Calculated properties

formula & symmetry & case & theory & remark & result & observed \\
\hline
Na3BP2 & P21/c, monoclinic & gadolinium on the sodium site, Wyckoff 4e, x = 0.24, y = 0.07, z = 0.98 & r2SCAN with HSE06 band edges & - & luminescence band width at 300 K for capture of an electron by the defect with charge +2 0.38 eV & - \\
zircon-type terbium orthovanadate & - & - & MS2 & - & volume per atom 13 Å³ per atom & volume = 13.44 Å³/atom (diffraction) \\
LuOs2Si2 & I4/mmm & - & r²SCAN & - & calculated energy gap including spin-orbit interaction 0.00 eV & - \\
TaNiAl & Imma & - & PET-OMat-S (machine-learned potential) & - & E_f -0.5 eV atom⁻¹ & - \\
ZnAu3GaSe4 & Pm, monoclinic & - & r2SCAN+rVV10 & - & density ρ 8.61 g/cc; E_compound − E_competing phases 84 meV per atom; cohesive energy per atom 3.33 eV atom⁻¹; density of states at the Fermi energy 0.14 per eV per atom & - \\
CrAgIn8 & Pm-3m, cubic & - & r²SCAN & - & magnetization M 0.0 Bohr magnetons per atom & - \\
Cu4BeZnGe2Se6Te2 & Pm, monoclinic & (001) in-plane biaxial strain of +1.6% & r²SCAN & - & longest center-to-vertex distance in the Cu coordination polyhedron 2.551 Å; strain component in the direction normal to (001) -0.987 % & - \\
BaLaO & P4/nmm, tetragonal & (103)-oriented surface & r2SCAN+rVV10 & - & surface energy 0.6 J/m² & - \\
Ba8PdPt3 & R-3m, rhombohedral & - & r2SCAN+rVV10 & - & ε_2 at 3 eV excluding the intraband (Drude) term 3.6; ε_2 at 5 eV excluding the intraband (Drude) term 3.9 & - \\
Sc3CO2 & C2/m & - & r²SCAN & - & specific surface energy of the easiest face in its most favourable termination 1.35 J/m² & - \\
V11Ge8 & Pnma, orthorhombic & - & r²SCAN & - & volume per atom 14 Å³ per atom & - \\
cubic Pb2MgTeO6 & - & - & r²SCAN & - & energy above the convex hull 6 meV per atom; cohesive energy per atom 4.28 eV atom⁻¹; density ρ 8.64 g/cc; ΔH_f (incl. SOC) -1.537 eV atom⁻¹ & - \\
rhombohedral TlBiS2(0001)/rhombohedral Sb2Te2Se(0001) interface & - & - & r2SCAN+rVV10 & - & work of separation W_sep 0.257 J/m²; shortest film–substrate distance 3.58 Å; interface dipole Δ -0.00844 eV & - \\
Cs6Cr2O7 & P21/c, monoclinic & (10-2)-oriented surface, terminated by CsO over Cs & r2SCAN+U & The ionisation energy lies outside the usual range, so it may be wrong & direction-averaged surface stress (tensile positive) 0.5 N/m & - \\
HfVO4 & C2/m & +2.4% biaxial strain in the (001) plane & HSE06 & - & calculated energy gap 3.2 eV & - \\
K2PdS8O26 & P-1, triclinic & (010)-oriented surface, terminated by O over O and O, from the bulk band edges & HSE06 & - & surface ionization potential (IP) 8.9 eV & - \\